DFT results

TiZrPb<sub>2</sub>O<sub>6</sub> (P4/mmm) by DFT-r2SCAN → photon energy at which the absorption coefficient reaches 10 μm⁻¹ 3.408 eV, optical reflectivity at a wavelength of 589 nm 22.05 %, refractive index at a wavelength of 589 nm 2.771, extinction coefficient κ (λ = 589 nm) 0.000, refractive index at a wavelength of 193 nm 2.616, extinction coefficient κ (λ = 193 nm) 1.652; vs measured: PbZr0.5Ti0.5O3 (alloy, P4mm): refractive index 2.54 (film, ellipsometry at 633 nm)
chalcopyrite MgSiAs<sub>2</sub> by HLE17 → photon energy at which the absorption coefficient reaches 10 μm⁻¹ 2.615 eV, optical reflectivity at a wavelength of 589 nm 29.54 %, refractive index at a wavelength of 589 nm 3.380, extinction coefficient κ (λ = 589 nm) 0.070, refractive index at a wavelength of 193 nm 1.708, extinction coefficient κ (λ = 193 nm) 2.393
Sn<sub>2</sub>HfS<sub>4</sub>Se<sub>2</sub> (P-3m1) by rev-vdW-DF2 → photon energy at which the absorption coefficient reaches 10 μm⁻¹ 1.885 eV, optical reflectivity at a wavelength of 589 nm 36.55 %, refractive index at a wavelength of 589 nm 3.891, extinction coefficient κ (λ = 589 nm) 0.777, refractive index at a wavelength of 193 nm 1.643, extinction coefficient κ (λ = 193 nm) 2.385
Al<sub>2</sub>SbP (I-42d) by DFT-HSE06 → photon energy at which the absorption coefficient reaches 10 μm⁻¹ 3.010 eV, optical reflectivity at a wavelength of 589 nm 27.38 %, refractive index at a wavelength of 589 nm 3.193, extinction coefficient κ (λ = 589 nm) 0.079, refractive index at a wavelength of 193 nm 1.454, extinction coefficient κ (λ = 193 nm) 2.710
LuSeCl (F-43m) by DFT-HSE06 → photon energy at which the absorption coefficient reaches 10 μm⁻¹ 4.305 eV, optical reflectivity at a wavelength of 589 nm 16.27 %, refractive index at a wavelength of 589 nm 2.352, extinction coefficient κ (λ = 589 nm) 0.000, refractive index at a wavelength of 193 nm 2.468, extinction coefficient κ (λ = 193 nm) 2.146
SiO<sub>2</sub> (P6<sub>3</sub>22), [11-20] axis strained uniaxially by -2.4% by DFT-PBEsol → photon energy at which the absorption coefficient reaches 10 μm⁻¹ 7.719 eV, optical reflectivity at a wavelength of 589 nm 4.176 %, refractive index at a wavelength of 589 nm 1.514, extinction coefficient κ (λ = 589 nm) 0.000, refractive index at a wavelength of 193 nm 1.690, extinction coefficient κ (λ = 193 nm) 0.003; vs measured: unstrained SiO2 (quartz, P3121): refractive index 1.552 (single crystal, at 515 nm)
antifluorite Mg2Ge (Fm-3m), +1% uniaxial strain along [001] by DFT (LDA) → photon energy at which the absorption coefficient reaches 10 μm⁻¹ 1.560 eV, optical reflectivity at a wavelength of 589 nm 52.52 %, refractive index at a wavelength of 589 nm 5.876, extinction coefficient κ (λ = 589 nm) 1.492, refractive index at a wavelength of 193 nm 0.407, extinction coefficient κ (λ = 193 nm) 2.076; vs measured: unstrained Mg2Ge (Fm-3m): refractive index 3.73
Cs<sub>4</sub>Au<sub>2</sub>PBi (Amm2) by r²SCAN+rVV10 → photon energy at which the absorption coefficient reaches 10 μm⁻¹ 1.723 eV, optical reflectivity at a wavelength of 589 nm 32.37 %, refractive index at a wavelength of 589 nm 3.427, extinction coefficient κ (λ = 589 nm) 0.819, refractive index at a wavelength of 193 nm 1.159, extinction coefficient κ (λ = 193 nm) 1.096
Sn<sub>2</sub>BaO<sub>3</sub> (C2/c), at 2 gigapascals by MS1 → photon energy at which the absorption coefficient reaches 10 μm⁻¹ 2.174 eV, optical reflectivity at a wavelength of 589 nm 23.57 %, refractive index at a wavelength of 589 nm 2.815, extinction coefficient κ (λ = 589 nm) 0.422, refractive index at a wavelength of 193 nm 1.632, extinction coefficient κ (λ = 193 nm) 1.122
WSBr<sub>4</sub> (P-1), at the lattice parameters of WSCl<sub>4</sub> by r²SCAN+rVV10 → photon energy at which the absorption coefficient reaches 10 μm⁻¹ 1.523 eV, optical reflectivity at a wavelength of 589 nm 31.68 %, refractive index at a wavelength of 589 nm 3.040, extinction coefficient κ (λ = 589 nm) 1.216, refractive index at a wavelength of 193 nm 1.849, extinction coefficient κ (λ = 193 nm) 1.062
RbIO<sub>3</sub> (Pmn2<sub>1</sub>) by evGW0@r²SCAN → photon energy at which the absorption coefficient reaches 10 μm⁻¹ 4.646 eV, optical reflectivity at a wavelength of 589 nm 10.98 %, refractive index at a wavelength of 589 nm 1.991, extinction coefficient κ (λ = 589 nm) 0.000, refractive index at a wavelength of 193 nm 2.134, extinction coefficient κ (λ = 193 nm) 0.945
SnGeSe<sub>4</sub> (C2/m) by DFT-HSE06 → photon energy at which the absorption coefficient reaches 10 μm⁻¹ 2.534 eV, optical reflectivity at a wavelength of 589 nm 29.59 %, refractive index at a wavelength of 589 nm 3.360, extinction coefficient κ (λ = 589 nm) 0.280, refractive index at a wavelength of 193 nm 2.287, extinction coefficient κ (λ = 193 nm) 2.833